DFT results

DFT (PBEsol) gives LuNi₄Ga [F4̄3m] a ρ(300 K) of 35 micro-ohm cm.

r2SCAN meta-GGA predicts that CoRh₂Pd [R3m] has a magnitude of e²qQ/h at the Pd site of 13.7 MHz and a highest Pd NQR frequency of 4.11 MHz.

r2SCAN meta-GGA gives interstitial N in IrO3 [R-3c] a partial atomic volume of a single added N atom of 24.6 Å^3 and a ΔM_tot of the cell on adding one N atom of 1.59 μ_B.

r²SCAN+U+rVV10 predicts that TiICl₂ [P1̄] has a T_Curie of 6.6 K, a MFA critical temperature Tc of 30 K, a Weiss temperature θW of 30 K, a spin wave (SW) bandwidth WSW of 29 meV, a Dsw of 12 meV Å² and an exchange stiffness A of 0.04 pJ/m.

r2SCAN meta-GGA gives CaAg₄Al₆ [P6̄m2] an incompressibility of 85 GPa.

r2SCAN meta-GGA gives Y₆RuO₁₂ [R3̄] (temperature: 600 K) a 3rd-order/2nd-order force ratio in percent for thermal displacements with classical statistics of 23, a four-phonon share of heat-carrying phonon scattering in per cent of 15 and a percentage contribution of tunneling to thermal conductivity of 35.

In the lab, MgGeO3 (Pbca) shows a highest zone-centre phonon of 903 cm⁻¹ (powder, micro-Raman spectroscopy). r2SCAN meta-GGA predicts that MgGeO3 [Pbca] (remark: without LO-TO splitting) has a highest Γ-point phonon frequency of 920 cm-1.

r2SCAN meta-GGA predicts that a (211)-oriented CuVO₃ surface [Im3̄] (O-terminated, with O and Cu₂V₂O₂ beneath and, on the other side, O-terminated, with O and O beneath) has a mean surface excess energy per unit area of 0.67 J/m2 and an average tensile surface stress (τ11 + τ22)/2 of 0.5 N/m.

HSE06 hybrid DFT gives BaNdGaO₄ [P2₁2₁2₁] a volumetric mass density of 6.66 g/cm³ and an energy above the convex hull of competing phases of 9 meV atom⁻¹.

r²SCAN+rVV10 predicts that Sn(PO4)F [Pnma] has a net magnetization of 0.0 μB per atom.

r2SCAN meta-GGA gives Ti₃Co₂Si₃ [Cmcm] a log-log slope of magnetic moment versus volume of 9.21 and a bulk modulus of 171 GPa.

r2SCAN meta-GGA gives Mg₄Ag₃Zn₂ [C2/m] an incompressibility of 67 GPa.

r²SCAN with HSE06 band edges gives Nb on In's site in InNbO4 [C2/m] a no-phonon line energy for hole trapping by the defect in charge state +1 of 3.66 eV, a relaxation energy for hole capture in charge state +1 of 0.61 eV, a ⟨ħω⟩ (h⁺ capture, initial q = +1) of 84 meV, a lower bound on the electron–phonon coupling strength (Huang–Rhys S) for hole capture at defect charge +1 of 7.2, a classical nonradiative hole-trapping barrier (defect charge +1 before capture) of 3.85 eV and an Eem (radiative h⁺ capture, initial charge +1) of 3.05 eV.

r2SCAN meta-GGA predicts that ScTiCo₄ [F4̄3m] has a first-neighbor distance r(Co–Co) of 2.40 Å, a Sc–Co nearest-neighbor distance of 2.82 Å and a Ti–Co nearest-neighbor distance of 2.82 Å.

DFT (PBEsol) predicts that Zn₂AsBr [P4̄m2] (remark: doubtful) has a low-frequency dielectric constant of 13.

r2SCAN meta-GGA gives MgTiZnIn [Pmmm] an electronic density of states at the Fermi level N(EF) of 0.31 per eV per atom.

PBEsol+DMFT gives VSb₃N₅ [Cm] a maximum long-time d-shell magnetic moment in the paramagnetic phase of 0.044 μ_B, a largest instantaneous d-electron local moment of 1.584 μ_B and a quasiparticle mass enhancement factor m*/mb of 1.020.

r2SCAN meta-GGA gives Ti₄Ru₃Ga [P4/mmm] a n(Ti 3d) per atom summed over filled states of 2.8, an EF-referenced center of mass of the occupied Ti 3d partial DOS of -2.74 eV, a n(Ru 4d) per atom summed over filled states of 7.4, an EF-referenced center of mass of the occupied Ru 4d partial DOS of -3.33 eV, a n(Ga 4s) per atom summed over filled states of 1.2 and an EF-referenced center of mass of the occupied Ga 4s partial DOS of -7.57 eV.

r2SCAN meta-GGA gives YScPt4Ga2 [P-6m2] an atomic volume of 18 Å³/atom.

r²SCAN+U shifted to the HSE06 gap predicts that Ce₂SF₄ [R3̄m] has an absorption threshold for vertical transitions at α = 1 μm⁻¹ of 4.11 eV, a calculated offset of the absorption onset above the band gap of 0.00 eV, an absorption threshold for vertical transitions at α = 10 μm⁻¹ of 5.87 eV, a direct absorption coefficient at 589 nm of 0.00 per μm and an ideal PCE at 0.5 μm absorber thickness (direct transitions only) of 0.0 %.

HISS+SOC gives NbZn2Al [P4/mmm] a calculated E_gap of 0.0 eV.

HSE06+D3(BJ) predicts that the point defect Cl_Se in W₃MoS₆Se₂ [Imm2] (1 in every 4 substituted) has a calculated widest DOS gap near the Fermi level EF of 1.302 eV and a calculated HOMO-LUMO gap of 0.000 eV.

Experimentally, CrOCl (Pmmn) has a = 3.179 Å (on the paper's own axes). SCAN predicts that chromium(III) oxychloride [Pmmn] has a unit cell dimension a of 3.184 Å, a unit-cell edge length b of 3.860 Å and a c lattice constant of 7.927 Å.

r²SCAN+rVV10 predicts that rhombohedral RbYS₂ (0001) grown on trigonal Pr₂O₃ (0001) has an ideal work of separation (W_sep) of 0.20 J/m2, a shortest nearest-neighbour distance across the interface of 3.47 Å and an interface dipole Δ of -0.37 eV.